zincblende GaP (F-43m), -0.8% biaxial strain in the (001) plane / GW (G0W0 from PBE) / calculated smallest direct gap: 2.843 eV [measured: unstrained GaP (F-43m): smallest direct gap 2.74 eV]
HfTaC (R3m) / PET-OMAD-S (machine-learned potential) / volume: 14.8 Å³ per atom
CrOBr2 (C2/m) / r2SCAN+rVV10 / volume: 20.1 Å³ per atom
Pb2SnF6 (P3) / r²SCAN / volume: 16.5 Å³ per atom
Cu2TlSb2 (I4/mmm) / r2SCAN+rVV10 / calculated band gap: 0.00 eV
NaSnN (P63mc) / r²SCAN / calculated band gap: 1.47 eV
fluorite CaF2, at 16 GPa / GW (G0W0 from PBE) / calculated band gap: 11.45 eV [measured: CaF2 (fluorite, Fm-3m) at ambient pressure: band gap 12.2 eV (low temperature)]
NiCu2 (Immm) / r²SCAN / calculated band gap: 0.00 eV
Rb2Ni3S4 (Fmmm), temperature: 600, doping: 21 / r²SCAN / complexity factor with 10²¹ electrons per cm³ at 600 K: 2.4 / ratio of the best axis's peak power factor with electrons at 600 K to the worst axis's at that doping: 1.6 / complexity factor with 10²¹ holes per cm³ at 600 K: 0.4 / ratio of the best axis's peak power factor with holes at 600 K to the worst axis's at that doping: 37.3
HfPtSi (F-43m), +1.2% biaxial strain in the (001) plane / DFT-LDA / hole mass (harmonic mean over directions): 0.417 m_e
SeBr2Cl2 (I-42m) / an independent-particle absorption spectrum (r2SCAN+rVV10, shifted to HSE06's gap) / birefringence at 589 nm: 0.253 / refractive index at 589 nm: 2.55 / calculated height of the onset of absorption above the band gap: 0.17 eV
LaYO3 (P3m1) / GGA-PBEsol / lattice constant a: 3.779 Å / lattice constant c: 5.912 Å / density: 6.263 g/cm³ / mean distance to the nearest neighbour: 2.308 Å / shortest distance from Y to its first shell of neighbours: 2.204 Å / longest distance from Y to its first shell of neighbours: 2.227 Å
Sb2S3 (R-3m) / PBE0 / calculated band gap: 1.07 eV [measured: Sb2S3 (orthorhombic layered stibnite, Pnma): band gap 1.73 eV (single crystal, UV-visible absorption)]
Li2CuTaS4 (P-42m) / r²SCAN / density: 3.18 g/cm³ / energy above competing phases: 34 meV/atom / cohesive energy: 4.48 eV/atom
L1₁-ordered PtCu, +3% biaxial strain in the (0001) plane / r²SCAN / lowest optical phonon at the zone centre (negative if imaginary): 119.9 cm⁻¹
antifluorite Na2S / the Bethe-Salpeter equation (on r2SCAN's bands) / binding energy of the lowest singlet exciton by the Bethe-Salpeter equation: 0.472 eV / height of the first bright exciton above the lowest singlet: 0.000 meV / separation of the lowest singlet from the first that isn't dark: 0.000 meV / total oscillator strength of the first bright exciton: 4.58 per nm³ / best-polarised oscillator strength of the first bright exciton: 4.6 per nm³ / height of the lowest singlet exciton above the lowest triplet: 79.5 meV
Mn3Si (Pm-3m) / r²SCAN / gain of a non-collinear order over the lowest collinear one: 89.3 meV per magnetic atom / gain of a non-collinear order with the crystal held: 83.9 meV per magnetic atom / gain of the lowest order found, collinear or not, over the try's own: 89.3 meV per magnetic atom / angle between the nearest spins that lie on no one line: 106 ° / net moment per magnetic atom with spins free to turn: 1.21 μB / magnetisation with spins free to turn: 0.82 T
Ca2HgAs2 (Cmc21) / r²SCAN / least direct gap in r2SCAN, from whose bands the model starts: 0.64 eV
LiTiCu4 (F-43m) / r²SCAN / density: 6.56 g/cm³ / cohesive energy: 3.63 eV/atom / states at Fermi level: 0.80 per eV per atom
(SOF3)(BF4) (R3m) / r2SCAN+D4 / volume: 12.6 Å³ per atom
K2FeSiO4 (I-4) / r2SCAN+U (remark: the magnetic order is undecided) / largest atomic moment: 3.32 μB / magnetisation: 0.00 T / lead of parallel spins over the best other order: 0.0 meV per magnetic atom
KLaZr2O6 (Pmm2), on the lattice of KLaTi2O6 / GGA-PBE / static permittivity: 34.4
LaPbAlTiO6 (F-43m) / HSE03 / calculated band gap: 3.60 eV
TiWS (P4/nmm) / r²SCAN / energy of formation: -0.94 eV per atom